Calculated properties

We ran r2SCAN+rVV10 on an orthorhombic ZrSi (010)/cubic CsH (110) stack and found that its minimum distance across the interface d<sub>min</sub> is 1.55 Å and its interface dipole potential is 3.39 eV. When NaZnSb (P4/nmm) is calculated with r²SCAN, the volume is 24.2 Å³ per atom. Experimentally, it has a volume of 24.61 Å³/atom (diffraction). We ran r²SCAN on Y2MgCu2 (Cmmm) and found that its mean atoms-in-molecules (AIM) basin volume for Y is 18.6 Å3, its mean atoms-in-molecules (AIM) basin volume for Mg is 21.0 Å3 and its mean atoms-in-molecules (AIM) basin volume for Cu is 25.6 Å3. We ran r²SCAN on Tb<sub>3</sub>Ir<sub>4</sub>Ge<sub>13</sub> (Pm-3n) and found that its electronic density of states at the Fermi level N(E<sub>F</sub>) is 0.34 per eV per atom.